Simulation summary

Formula, Space group, System, Method, Remark, Result, measured
Ca2Ni3ZnAs4 (calcium nickel zinc arsenide), "P-4m2, #115", -, hybrid DFT (HSE06), -, theoretical band gap 0.00 eV, -
ScMnNiP2 (scandium manganese nickel phosphide), "I-4m2, #119", -, DFT (r2SCAN), -, plasma frequency 1.86 eV; square root of the mean-square Fermi velocity 2.46 ×10⁵ m/s; ρλ 36.3 ×10⁻¹⁶ Ω m²; smallest principal plasma frequency 1.34 eV; largest principal value of ωp 2.07 eV; best-axis ρλ 28.9 ×10⁻¹⁶ Ω m², -
GeSn3O4, "Amm2, #38", -, hybrid DFT (HSE06), doubtful: it includes the strain energy of another functional's geometry, E_f -1.14 eV atom⁻¹, -
Mg-Au-In compound MgAu2In, "Fm-3m, #225", -, DFT (r2SCAN), "metallic, and in good metals electrons carry most of the heat", B/G 5.56; longitudinal wave velocity 3.21 km s⁻¹; sound velocity vT (shear mode) 1.22 km s⁻¹; average speed of sound 1.39 km s⁻¹; θD 155 K; amorphous limit of the lattice thermal conductivity 0.45 W m-1 K-1, -
LaSn2Te4, Cmcm, 119Sn Mössbauer spectrum, r2SCAN+rVV10, -, chemical isomer shift of tin relative to SnO2 or CaSnO3 3.18 mm/s; Sn quadrupole splitting 0.69 mm/s; electric field gradient Vzz at Sn -8.25 ×10²¹ V/m²; EFG asymmetry (Sn) 0.20, -
Ga4InN2As3, "R3m, #160", "(11-20) surface, 5.6 Å thick layer", DFT (LDA), doubtful: the cell's symmetry or starting geometry may have kept it from a lower structure, E_vac − E_VBM 5.04 eV, -
gamma-H4NI, -, -, r2SCAN0, -, theoretical band gap 5.80 eV, -
MoTe7S4O27F, "P1, #1", -, r2SCAN+rVV10, -, mean atomic volume 14.4 Å³/atom, -
SnO, Pnma, on the lattice of PbO, r2SCAN+rVV10, -, bulk modulus 22 GPa, "SnO (P4/nmm): bulk modulus 35 GPa (powder, energy-dispersive X-ray diffraction under pressure)"
Y-Hf-Co compound YHfCo2, "P4/mmm, #123", -, DFT (r2SCAN), -, magnitude of the Y spin magnetic moment with spin-orbit coupling 0.22 μ_B; magnitude of the Hf spin magnetic moment with spin-orbit coupling 0.27 μ_B; magnitude of the Co spin magnetic moment with spin-orbit coupling 1.29 μ_B; total spin magnetic moment with spin-orbit coupling 1.32 μB per formula unit, -
Sr-Al compound Sr2Al7, "P-3m1, #164", -, DFT (r2SCAN), -, bulk modulus 57 GPa, -
Ti3Ag, Pm-3n, "-3% biaxial strain in the (001) plane, other dimensions held", hybrid DFT (HSE06), -, lowest optical phonon frequency at Γ (imaginary shown as negative) 131.0 cm^-1, -
CaTi2O4 (calcium titanium oxide), "Cmcm, #63", spin-orbit: if heavy, "phonons alone in r2SCAN, at 300 K", -, resistivity due to electron-phonon scattering at room temperature 147.77 micro-ohm cm; electron λ_mfp(300 K) 2.0 nm, -
CdZnSe2, P3m1, -, r2SCAN and r2SCAN+rVV10, signs depend on the cell's orientation, r33^el -3.44 pm/V; r51^el 0.77 pm/V; r13^el 0.79 pm/V; r22^el 0.12 pm/V, -
V5Se2S2, C2/m, -, DFT (r2SCAN), -, elastic tensor component C44 48.6 GPa; elastic tensor component C55 29.8 GPa; elastic tensor component C66 50.8 GPa; elastic tensor component C15 1.7 GPa; elastic tensor component C25 1.1 GPa; elastic tensor component C35 10.7 GPa, -
KMgPuCl6, P-31c, -, r2SCAN+rVV10 shifted to the HSE06 gap, -, ordinary-ray index of refraction at a wavelength of 589 nm 1.65; refractive index along the c axis at 589 nm 1.61, -